DFT results

Task: estimate the r2SCAN result for BaPdMoO6 in P312.
Answer: electric field gradient V_zz at Ba -8.98 ×10²¹ V/m², EFG asymmetry parameter η at the Ba site 0.00, absolute value of the nuclear quadrupole coupling constant of barium 51.2 MHz, highest nuclear quadrupole resonance frequency of barium 25.6 MHz, electric field gradient V_zz at Mo 5.13 ×10²¹ V/m² and EFG asymmetry parameter η at the Mo site 0.00

Task: estimate the r2SCAN+rVV10 result for the 119Sn Mössbauer effect in CaSn5Te6 in C2/m, #12.
Answer: average isomer shift relative to CaSnO3 or SnO2 3.58 mm/s

Task: estimate the r2SCAN result for Ba2CaPt4Sn3 in P-4m2.
Answer: interband imaginary permittivity ε″ at 0.5 eV 71, interband imaginary permittivity ε″ at 0.75 eV 44, interband imaginary permittivity ε″ at 1 eV 21, interband imaginary permittivity ε″ at 1.25 eV 16, interband imaginary permittivity ε″ at 1.5 eV 18 and interband imaginary permittivity ε″ at 2 eV 11

Task: estimate the r2SCAN+rVV10 and r2SCAN result for NaPrTe2 in Fd-3m.
Answer: mean longitudinal optical phonon energy 21 meV

Q: What does r2SCAN give for La6NiRuIn2 in R-3?
A: The ΔH_f is -0.39 eV/atom.

Q: What does SOGGA11 give for zinc-blende MgSe in F-43m (-1.6% biaxial strain in the (001) plane) (remark: doubtful: the cells may be in different spin or electronic states, so their differences needn't come from the stated change)?
A: The V/N is 27.1 A^3/atom.

Task: estimate the r2SCAN result for CoRhPt2 in P4mm.
Answer: electric field gradient V_zz at Co 3.05 ×10²¹ V/m², EFG asymmetry parameter η at the Co site 0.00, absolute value of the nuclear quadrupole coupling constant of cobalt 30.9 MHz, highest nuclear quadrupole resonance frequency of cobalt 6.63 MHz and EFG asymmetry parameter η at the Rh site 0.00

Q: What does r2SCAN give for Cu2FePd2 in C2/m, #12?
A: The elastic tensor component C44 is 80.5 GPa, the elastic tensor component C55 is 48.3 GPa, the elastic tensor component C66 is 92.0 GPa, the elastic tensor component C15 is 27.1 GPa, the elastic tensor component C25 is -9.2 GPa and the elastic tensor component C35 is -21.0 GPa.

Task: estimate the LDA result for Cl6HgMn in C2/m, #12.
Answer: orientationally averaged effective hole mass (harmonic average) 1.107 m0 and maximum local spin moment 2.708 μ_B

Q: What does r2SCAN give for AsCuSe in P-3m1, #164?
A: The incompressibility is 71 GPa.

Task: estimate the HSE06 result for AlInN2 in P-4m2 (+2% uniaxial strain along [100]).
Answer: calculated minimum direct band gap 2.173 eV
When Al0.5In0.5N (alloy, wurtzite, P63mc) is measured, the optical gap is 2.56 eV (film, sputtered on sapphire, degenerate n-type 10^20-10^21 cm-3, Burstein-Moss shifted).

Task: estimate the r2SCAN result for Co8Ni4Pd3Pt in P3m1, #156 (remark: doubtful: it includes the strain energy of another functional's geometry).
Answer: ΔH_f 0.05 eV/atom

Q: What does r2SCAN give for La2CoGe in R3m (on the lattice of La2CoSi) (remark: without LO-TO splitting)?
A: The maximum zone-center phonon frequency (no LO-TO splitting) is 256 cm-1.

Task: estimate the r2SCAN+rVV10 result for amorphous Zn38Ga35In27 oxide (remark: a learned potential made the glass).
Answer: Cahill-Pohl minimum thermal conductivity at 300 K 0.93 W/(m K), glass-limit thermal conductivity from Cahill's formula for T ≫ Θ_D 1.0 W/(m K), compressional wave velocity 5.03 km/s and v_T 2.53 km/s

Q: What does r2SCAN give for Br2F6OsRb3 in P-3m1, #164?
A: The convex hull distance ΔE_hull is 40 meV atom⁻¹, the cohesive energy is 3.76 eV/atom, the mass density is 4.14 g/cm^3 and the heat of formation with spin-orbit effects included is -2.233 eV/atom.

Task: estimate the HSE06 with spin–orbit coupling result for the ZnS0.1875Te0.8125/InP interface, pseudomorphic on InP(110).
Answer: valence band offset ΔE_v (positive if lower in InP) 0.296 eV, calculated E_g(ZnS0.1875Te0.8125) 1.881 eV and calculated E_g(InP) 1.384 eV

Q: What does r2SCAN give for MgAlGe in Pnma?
A: The spectral position of the reflectivity minimum is 610 nm and the dip reflectance is 56 %.

Task: estimate the PBE result for D024 Pd3Ti.
Answer: ΔH_f -0.65 eV/atom
In experiments on it, the formation enthalpy is -260 kJ/mol, or -0.674 eV per atom.

Task: estimate the r2SCAN result for Al2CoCu in I4/mmm, #139 (ε_[110] = -2%, uniaxial).
Answer: average strain perpendicular to the loading direction 0.755 %

Q: What does PBEsol give for BeGa2Pt2 in P-3m1, #164?
A: The incompressibility is 166 GPa.

Q: What does PBEsol give for a sheet of BiSbTe3 (+1% uniaxial strain along a shortest lattice vector)?
A: The cell parameter a is 4.323 Å, the cell parameter along the b axis is 7.406 Å, the average nearest-neighbor distance ⟨d_NN⟩ is 3.009 Å, the separation of the outermost nuclei along the surface normal is 7.406 Å, the shortest bond length from Te to its first coordination sphere is 2.926 Å and the maximum distance from Te to its first-shell neighbors is 3.201 Å.

Task: estimate the r2SCAN result for Ga2Sn2Ti in P4/mmm, #123.
Answer: mass density 6.64 g/cm^3, E_compound − E_competing phases 329 meV atom⁻¹, cohesive energy 3.34 eV/atom and DOS at the Fermi level 0.56 per eV per atom

Q: What does r2SCAN+rVV10 with HSE06 band edges give for Nd incorporated on the Sc sublattice in AsS3Sc in Pnma, #62 (defect formation energy minimized over growth conditions)?
A: The formation energy at the VBM for charge state +2 is 1.85 eV and the formation energy at the VBM for charge state 0 is 1.10 eV.

Task: estimate the HSE06 result for Br4Cs2Cu in P4/mmm, #123.
Answer: max. abs. magnetic moment per Cu atom (within atomic spheres) 0.54 μ_B